SevenNet-l3i5 (machine-learned potential) run on Mg4SSe2Te in No. 21, P-4m2-type ordering finished: average volume per atom = 27.6 Å³/atom
r2SCAN run on Cs2Ag2TiS4 in C222 finished: average volume per atom = 28.3 Å³/atom [expt.: Cs2Ag2TiS4 (P42/mcm): volume 27.35 Å³/atom (153 K, diffraction)]
r2SCAN+rVV10 run on AuGe3Te4Y8 in No. 166 finished: average volume per atom = 27.3 Å³/atom
r2SCAN+U+rVV10 run on BiBr5Mn in No. 15 finished: average volume per atom = 35.1 Å³/atom
r2SCAN+D3(BJ)-ATM run on As3GaIn5PSb2 in No. 1, -2.4% (010) biaxial strain finished: average volume per atom = 28.0 Å³/atom
HSE12s run on rhombohedral Bi in R-3m, +1.5% uniaxial strain along [1-100] finished: average volume per atom = 36.1 Å³/atom [expt.: unstrained Bi (R-3m): volume 34.99 Å³/atom (4 K, diffraction)]
LDA run on P in No. 221 finished: average volume per atom = 14.0 Å³/atom [expt.: P (Cmce): volume 19.03 Å³/atom (293 K, diffraction)]
r2SCAN run on Co4RhTi in No. 216 finished: average volume per atom = 12.2 Å³/atom
r2SCAN+U run on InMn2O6Ta in No. 146 finished: average volume per atom = 11.9 Å³/atom
TM run on C2N5Nb6Ti in No. 44 finished: average volume per atom = 10.7 Å³/atom
r2SCAN+rVV10 run on alpha-CuInSe2, non-spin-polarized finished: average volume per atom = 24.2 Å³/atom [expt.: CuInSe2 (I-42d): volume 24.26 Å³/atom (diffraction)]
Stillinger-Weber (force field) run on ordered Cd0.25Hg0.75Te in No. 160, P = 2 GPa finished: average volume per atom = 32.3 Å³/atom
rSCAN run on cubic Al3Ti finished: average volume per atom = 15.5 Å³/atom
r2SCAN run on Ti6Al2O in Fm-3m finished: average volume per atom = 15.0 Å³/atom
r2SCAN run on Mg7S2Te5 in No. 160 finished: average volume per atom = 30.3 Å³/atom
PET-OMat-S (machine-learned potential) run on δ′-NNb finished: average volume per atom = 10.9 Å³/atom [expt.: volume 10.55 Å³/atom (diffraction)]
LDA run on Ga3In2P2Sb3 in No. 160 finished: average volume per atom = 26.6 Å³/atom
PET-OMat-S (machine-learned potential) run on Cr2Mo3TiV6 in No. 71 finished: average volume per atom = 13.9 Å³/atom
AM05 run on BaCdLa2 in No. 99 finished: average volume per atom = 36.1 Å³/atom
r2SCAN run on IrPt7 in Fm-3m finished: average volume per atom = 15.1 Å³/atom
r2SCAN run on MnRu2O6 in P42/mnm finished: average volume per atom = 10.1 Å³/atom
r2SCAN run on Ag2Cu3Ta in No. 99, P = 4 GPa finished: average volume per atom = 14.1 Å³/atom
r2SCAN run on As2BaCu in No. 63 finished: average volume per atom = 22.9 Å³/atom
GAM run on PbSiC in Cm finished: average volume per atom = 24.2 Å³/atom